First-principles data

Crystal, Symmetry, Case, Method, Remark, Result, measured
La3CTe, Pnma, -, r2SCAN+rVV10, -, C44 38.9 GPa; C55 24.9 GPa; C66 40.2 GPa, -
Li2CoMnCl6, R3, -, hybrid DFT (HSE06), -, largest sphere-integrated Mn moment magnitude 4.48 μB; largest sphere-integrated Co moment magnitude 2.68 μB, -
BaAg2MnV2O8, P-3, "(10-10) surface, top layer O (out of AgVO2), then AgVO (out of AgVO2) and O", r2SCAN+U, -, E_surf 0.72 J/m², -
Sc2InO, Cmcm, -, DFT (r2SCAN), -, C11 162 GPa; C12 35.8 GPa; C13 131 GPa; C22 164 GPa; C23 48.6 GPa; C33 151 GPa, -
Pr3Ni4Ge4, Immm, -, DFT (r2SCAN), -, C44 51.3 GPa; C55 34.0 GPa; C66 44.4 GPa, -
SmPdSn, Pnma, 119Sn Mössbauer spectrum, DFT (r2SCAN), -, "δIS (Sn, rel. to CaSnO3 or SnO2) 1.71 mm/s; Mössbauer quadrupole splitting of tin -0.89 mm/s; Sn-site Vzz 10.7 ×10²¹ V/m²; electric field gradient asymmetry η at the tin nucleus 0.04", -
BaYAuTeSe2, Cmcm, "(001) surface, top layer a half layer of BaAuTe, then Se", r2SCAN+rVV10, -, offset of occupied surface levels above the VB edge 0.56 eV; directionally averaged tensile surface stress 0.0 N/m, -
AgIn3Sn2Se8, R3m, -, r2SCAN+rVV10, -, atomic volume 27.0 Å^3/atom, -
C7H9Cl2GaN, C2/m, -, r2SCAN+rVV10, -, valence-band separation Ev1 − Ev2 0.51 eV, -
Ba2Mg3H10, C2/m, p-type transport, r2SCAN with spin–orbit coupling, -, peak τ-scaled power factor σS²/τ at 300 K 13 ×10¹⁰ W/(m K² s); peak τ-scaled power factor σS²/τ at 600 K 24 ×10¹⁰ W/(m K² s); peak τ-scaled power factor σS²/τ at 900 K 28 ×10¹⁰ W/(m K² s), -
CaCoIrP2, I-4m2, -, DFT (r2SCAN), -, Ca-site Vzz -1.10 ×10²¹ V/m²; electric field gradient asymmetry η at the calcium nucleus 0.03; magnitude of the Ca quadrupole coupling constant 1.09 MHz; highest-frequency Ca NQR line 0.233 MHz; Co-site Vzz -1.61 ×10²¹ V/m²; electric field gradient asymmetry η at the cobalt nucleus 0.04, -
wurtzite boron phosphide, -, +1.6% uniaxial strain along [11-20], DFT (r2SCAN), without LO-TO splitting, highest Γ-point phonon frequency 811 cm-1, "unstrained BP (zinc blende, F-43m): highest zone-centre phonon 794 cm⁻¹ (300 K, Raman scattering)"
CoTiCl6, R-3, on the lattice of MnTiCl6, TASK, -, largest single-site spin moment (m_max) 2.665 μB, -
MgAl2SiN4, I-42m, -, hybrid DFT (HSE06), -, computed bandgap energy 4.49 eV, -
layered LCO, R-3m, p-type transport, r2SCAN+U with spin–orbit coupling, -, peak τ-scaled power factor σS²/τ at 300 K 29 ×10¹⁰ W/(m K² s); peak τ-scaled power factor σS²/τ at 600 K 46 ×10¹⁰ W/(m K² s); peak τ-scaled power factor σS²/τ at 900 K 55 ×10¹⁰ W/(m K² s), -
cubic inverse perovskite Ca3GeO, -, "O_{i}, in the growth that favours it most", r2SCAN with HSE06 band edges, further charges may be stable, defect formation energy E^f for a mid-gap Fermi level 2.18 eV, -
K7Co7O16, P-4, -, r2SCAN+U, -, formation energy -1.26 eV atom⁻¹, -
TaSeO5, P1, -, DFT (r2SCAN), signs depend on the cell's orientation, 22 component of the linear electro-optic tensor r 4.26 pm/V; 53 component of the linear electro-optic tensor r -2.48 pm/V; 51 component of the linear electro-optic tensor r 2.45 pm/V; 11 component of the linear electro-optic tensor r -2.16 pm/V; 62 component of the linear electro-optic tensor r -2.01 pm/V; 43 component of the linear electro-optic tensor r 1.72 pm/V, -
ZrBi2, I4/mcm, -, r2SCAN+rVV10, -, mean Bader basin volume V_Bader of Zr 17.0 Å^3; mean Bader basin volume V_Bader of Bi 31.0 Å^3, -
CoRhSi, P4/nmm, -, DFT (r2SCAN), -, magnetic moment 0.00 Bohr magnetons per atom, -
Zn2Sn2Sb3P, C2, -, phonons at Γ and the response to a field (r2SCAN+rVV10), -, AMSET input static dielectric constant ε0 17.6; polar phonon effective energy ħω_eff 26 meV, -
Hf2Zr2C3Cl2, R-3m, -, r2SCAN+D4, -, shear modulus μ 43 GPa; tensile modulus 109 GPa, -
NbRuRhSn, I-4m2, -, DFT (r2SCAN), "metallic, and in good metals electrons carry most of the heat", "K/G 2.83; longitudinal speed of sound 5.55 km/s; transverse sound velocity 2.72 km/s; Debye velocity 3.05 km/s; Debye temperature 360 K; κL,min 0.96 W/m-K", -
Sr26MnO27, Fm-3m, -, r2SCAN0, -, formation energy -2.91 eV atom⁻¹, -